Simulation summary

1. SrCuO2 [#63]: DFT (PBEsol) (remark: without LO-TO splitting) top zone-centre optical mode 577 cm^-1; vs expt.: highest zone-centre phonon = 580 cm⁻¹ (single crystal, polarized far-infrared reflectivity fit)
2. Sr2ScO3Cl [P4/nmm], -1.5% uniaxial strain along [110]: DFT (PBEsol) (remark: without LO-TO splitting) top zone-centre optical mode 646 cm^-1
3. Na2MgGaF7 [#74]: r2SCAN meta-GGA (remark: has imaginary modes; without LO-TO splitting) top zone-centre optical mode 597 cm^-1
4. Ag2HfWO6 [#148]: r2SCAN meta-GGA (remark: without LO-TO splitting) top zone-centre optical mode 908 cm^-1
5. BaAg4Sb2 [R-3m], on the lattice of SrAg4Sb2: r2SCAN meta-GGA (remark: without LO-TO splitting) top zone-centre optical mode 146 cm^-1
6. Ba4P2O [Cmce]: r2SCAN+rVV10 (remark: has imaginary modes; without LO-TO splitting) top zone-centre optical mode 397 cm^-1
7. BiTe3 [#123]: PET-MAD-S 1.6 (machine-learned potential) (remark: without LO-TO splitting) top zone-centre optical mode 119 cm^-1
8. Al4PSb3 [#121], lattice parameters set to Al4AsSb3 values: r2SCAN meta-GGA (remark: without LO-TO splitting) top zone-centre optical mode 372 cm^-1
9. CdZn4SeTe4 [#160], biaxially strained by +2.4% in the (10-10) plane, cell otherwise fixed: DFT (PBEsol) (remark: without LO-TO splitting) top zone-centre optical mode 205 cm^-1
10. YMoN3 [#26]: r2SCAN meta-GGA (remark: without LO-TO splitting) top zone-centre optical mode 927 cm^-1
11. hexagonal Laves phase TaFe2: r2SCAN meta-GGA (remark: without LO-TO splitting) top zone-centre optical mode 393 cm^-1
12. Zr3AuN [#221]: HSE06 hybrid DFT (remark: without LO-TO splitting) top zone-centre optical mode 583 cm^-1
13. IrPtCo3Al5 [#99]: MACE-MPA-0 (machine-learned potential) (remark: without LO-TO splitting) top zone-centre optical mode 369 cm^-1
14. FrCs2I3Br6 [#12]: r2SCAN meta-GGA (remark: without LO-TO splitting) top zone-centre optical mode 172 cm^-1
15. delafossite PdCoO2 [#166], biaxially strained by +0.8% in the (10-10) plane: PET-OMat-S (machine-learned potential) (remark: without LO-TO splitting) top zone-centre optical mode 667 cm^-1; vs expt.: unstrained PdCoO2 (delafossite, R-3m): highest zone-centre phonon = 730 cm⁻¹ (single crystal)
16. Cs2KMoBr6 [#225]: HSE06 hybrid DFT (remark: without LO-TO splitting) top zone-centre optical mode 224 cm^-1
17. Zn2SnTe4 [#111]: r2SCAN+rVV10 (remark: without LO-TO splitting) top zone-centre optical mode 198 cm^-1
18. CrC [#225]: r2SCAN meta-GGA (remark: without LO-TO splitting) top zone-centre optical mode 434 cm^-1
19. Hf2MnFeRu4 [I4/mmm], on the lattice of Ta2MnFeRu4: DFT (PBEsol) (remark: without LO-TO splitting) top zone-centre optical mode 263 cm^-1
20. WRu3Si4 [R3], +2.25% shear strain between [11-20] and [1-100]: PET-MAD-S 1.6 (machine-learned potential) (remark: without LO-TO splitting) top zone-centre optical mode 420 cm^-1
21. CaZn2Si [#166]: PET-MAD-S 1.6 (machine-learned potential) (remark: without LO-TO splitting) top zone-centre optical mode 298 cm^-1
22. Au5Ag [Cmmm], +1% uniaxial strain along [010], other dimensions held: EAM (force field) (remark: without LO-TO splitting) top zone-centre optical mode 140 cm^-1
23. Ba2SrWO6 [#225]: DFT (PBEsol) (remark: without LO-TO splitting) top zone-centre optical mode 842 cm^-1
24. 4H-AlN [P63mc]: r2SCAN meta-GGA (remark: without LO-TO splitting) top zone-centre optical mode 853 cm^-1; vs expt.: AlN (F-43m): highest zone-centre phonon = 646 cm⁻¹ (film, infrared spectroscopic ellipsometry)
25. Cu6BiSn [P-6m2]: HSE06 hybrid DFT (remark: without LO-TO splitting) top zone-centre optical mode 193 cm^-1
26. danburite (CaSi2B2O8): r2SCAN meta-GGA (remark: without LO-TO splitting) top zone-centre optical mode 1177 cm^-1; vs expt.: highest zone-centre phonon = 1175 cm⁻¹ (Raman)
27. anosovite-type Ta3N5, biaxially strained by +0.75% in the (010) plane: DFT (PBEsol) (remark: without LO-TO splitting) top zone-centre optical mode 878 cm^-1; vs expt.: Ta3N5 (orthorhombic Ta3N5, Cmcm): highest zone-centre phonon = 910 cm⁻¹ (film, 300 K, Raman spectroscopy)
28. Hg3ZnSe4 [#160]: SG4 (remark: without LO-TO splitting) top zone-centre optical mode 214 cm^-1
29. Rh2ZnIn [#123], biaxially strained by -2% in the (110) plane: DFT (PBEsol) (remark: without LO-TO splitting) top zone-centre optical mode 240 cm^-1
30. Sr2AuCoSi2 [P-4m2]: DFT (PBEsol) (remark: not the ground state; without LO-TO splitting) top zone-centre optical mode 341 cm^-1
31. C7H7CaNO6 [#15]: r2SCAN+rVV10 (remark: without LO-TO splitting) top zone-centre optical mode 3473 cm^-1
32. Ca3ZnO4 [Cmmm], -1.6% uniaxial strain along [001]: DFT (PBEsol) (remark: without LO-TO splitting) top zone-centre optical mode 519 cm^-1